{"formula": "Cs3Ta3O6(BO3)2", "sg": "P31m", "xc": "r2SCAN meta-GGA", "theoretical smallest direct gap [eV]": 3.53}
{"formula": "Ga2Se2Te", "sg": "#9", "xc": "HSE06 hybrid DFT", "theoretical smallest direct gap [eV]": 1.31}
{"formula": "iron iridium chloride Fe2IrCl8", "sg": "#8", "xc": "HSE06 hybrid DFT", "theoretical smallest direct gap [eV]": 1.51}
{"formula": "potassium strontium bismuth fluoride KSr2BiF8", "sg": "#139", "xc": "HSE06 hybrid DFT", "theoretical smallest direct gap [eV]": 7.14, "theoretical band-gap energy (incl. SOC) [eV]": 5.85, "theoretical minimum direct band gap with spin-orbit coupling [eV]": 5.98}
{"formula": "Hf2N2S", "sg": "#164", "xc": "r²SCANh", "theoretical smallest direct gap [eV]": 2.97, "theoretical band-gap energy (incl. SOC) [eV]": 1.78, "crystallographic density D_x [g/cm³]": 9.75, "energy relative to competing phases [meV atom⁻¹]": 15}
{"formula": "CuAsS2", "sg": "Pnma", "xc": "r²SCAN+rVV10", "theoretical smallest direct gap [eV]": 0.52}
{"formula": "B2Na3O6Sc", "sg": "#14", "xc": "GW (G0W0@r²SCAN)", "theoretical smallest direct gap [eV]": 6.88, "Z_VBM": 0.78, "QP renormalization factor Z_CBM": 0.85}
{"formula": "Hf2Se3S", "sg": "P-3m1", "xc": "HSE06 hybrid DFT", "theoretical smallest direct gap [eV]": 1.36, "theoretical band-gap energy (incl. SOC) [eV]": 1.05, "theoretical minimum direct band gap with spin-orbit coupling [eV]": 1.18, "experiment": "Hf2Se3S (alloy, P-3m1): band gap = 1.35 eV (300 K, optical absorption edge)"}
{"formula": "ordered SnSe1.5S0.5", "sg": "#6", "xc": "HSE06 hybrid DFT", "theoretical smallest direct gap [eV]": 1.50, "theoretical band-gap energy (incl. SOC) [eV]": 1.33, "theoretical minimum direct band gap with spin-orbit coupling [eV]": 1.47}
{"formula": "Bi2Pb3Po2S4", "sg": "#166", "xc": "r²SCAN+rVV10", "theoretical smallest direct gap [eV]": 0.49, "theoretical band-gap energy (incl. SOC) [eV]": 0.00}
{"formula": "Mg3IO6", "sg": "R-3", "xc": "HSE06 hybrid DFT", "theoretical smallest direct gap [eV]": 2.79, "theoretical band-gap energy (incl. SOC) [eV]": 2.39, "theoretical minimum direct band gap with spin-orbit coupling [eV]": 2.79}
{"formula": "AgBC4N4 (silver tetracyanoborate)", "sg": "#215", "xc": "r2SCAN meta-GGA", "theoretical smallest direct gap [eV]": 4.71}
{"formula": "ordered Ba0.5Sr0.5TiO3", "sg": "#225", "xc": "PBE+D3", "theoretical smallest direct gap [eV]": 1.85, "experiment": "Ba0.5Sr0.5TiO3 (alloy, Pm-3m): smallest direct gap = 3.96 eV (film, optical transmittance)"}
{"formula": "ordered Cs2Ge0.5Si0.5S3", "sg": "#8", "xc": "r²SCAN+rVV10", "theoretical smallest direct gap [eV]": 2.96}
{"formula": "BaGeF6 (barium fluorogermanate)", "sg": "#148", "xc": "HSE06 hybrid DFT", "theoretical smallest direct gap [eV]": 8.71, "theoretical band-gap energy (incl. SOC) [eV]": 8.71}
{"formula": "radium lanthanum iridium oxide Ra4LaIr3O12", "sg": "#12", "xc": "HSE06 hybrid DFT", "theoretical smallest direct gap [eV]": 1.31}